Calculated properties

Co$_3$Th in P2$_1$/m | DFT-r2SCAN | maximum magnetic moment on an individual atom 1.81 μB | μ_0M_s 0.00 T | magnitude of the spin polarization at the Fermi level 0.00 % | energy by which FM order is favored over the best competing order -27 meV per magnetic atom
ordered Rb$_{0.5}$K$_{0.5}$C in Pnma, (010) slab, 11.4 Å thick layer | DFT-PBEsol | γ$_{surf}$ 0.26 J/m²
Au$_3$Sb$_2$ in C2/c | DFT-r2SCAN | bandwidth of hyperbolic dispersion 0.00 eV | average interband ε₂ between 800 and 2500 nm 44
AuBaGa$_2$Mg in Imm2 | DFT-r2SCAN | average net Bader charge per Ba atom 1.24 e | average net Bader charge per Mg atom 1.46 e | average net Bader charge per Au atom -1.51 e | average net Bader charge per Ga atom -0.60 e
NiPd(BO3)2 in R-3 | r²SCAN+U | Curie–Weiss θ -11 K
Al$_2$O$_3$–SiO$_2$–Y$_2$O$_3$ glass (65.5 mol% Al$_2$O$_3$, 27.6 mol% SiO$_2$, 6.9 mol% Y$_2$O$_3$) | r²SCAN+rVV10 (remark: a learned potential made the glass) | mass per unit volume 3.242 g/cm3 | Young's modulus 129.097 GPa | average coordination number of the cations 4.607 | average bond distance 1.840 Å | energy of formation from the elements -3.229 eV/atom
CaF$_5$In in C2/c | DFT-r2SCAN | m$_e$* along c 0.63 mₑ | b-axis electron effective mass 0.67 mₑ | electron effective mass m* parallel to the reciprocal axis a* 0.68 mₑ
CsLaS$_2$ in R-3m | DFT-r2SCAN | lowest optical-branch frequency at the BZ center (negative for an imaginary mode) 54.73 cm⁻¹ | κ$_l$,avg (300 K) 2.910 W m⁻¹ K⁻¹ | phonon thermal conductivity κ$_{ph}$ in the plane normal to c at 300 K 3.329 W m⁻¹ K⁻¹ | phonon thermal conductivity along the c-axis at 300 K 2.072 W m⁻¹ K⁻¹ | orientation-averaged phonon thermal conductivity at 300 K for isotopically pure material 2.915 W m⁻¹ K⁻¹
Mn$_3$RuS$_6$ in R-3 | r²SCAN+SOC | spin magnetization μ₀M 0.74 T
ordered Zr$_{0.75}$Ti$_{0.25}$Zn$_2$ in P3m1 | DFT-r2SCAN | net spin moment 0.39 μB/atom
KLiMg2As2 in P4mm | M06-HF | calculated E$_{gap}$ 5.68 eV
CaGeIn in C2/m | DFT-r2SCAN | shear modulus 20.8 GPa | Young's modulus 54.8 GPa | negative ratio of transverse to axial strain 0.31 | crystal density 5.14 g/cm3 | K 48.5 GPa | universal anisotropy factor A$_U$ 2.2
ordered Ga$_{0.5}$Al$_{0.5}$O in R-3m, conduction-band electrons | HSE06+SOC | 900 K Seebeck coefficient when doped to 1e+18 carriers per cubic centimeter 55 uV/K | 900 K Seebeck coefficient when doped to 1e+19 carriers per cubic centimeter 39 uV/K | 900 K Seebeck coefficient when doped to 1e+20 carriers per cubic centimeter -128 uV/K | 900 K Seebeck coefficient when doped to 1e+21 carriers per cubic centimeter -112 uV/K
MnRuRhSi in F-43m | DFT-r2SCAN | Drude plasma frequency 3.11 eV | Fermi velocity v$_F$ (rms) 3.78 ×10⁵ m/s | ρλ 20.1 ×10⁻¹⁶ Ω m²
rutile-type O$_2$Zr, P = 4 GPa | DFT-r2SCAN | calculated minimum direct band gap 4.160 eV; vs experiment: O2Zr (monoclinic, P21/c) at ambient pressure: smallest direct gap = 5.3 eV (electron energy loss spectroscopy)
In2GeSTe2 in P3m1 | AM05 | N(E) within ~0.2 eV of E$_F$ 0.414 states/eV per atom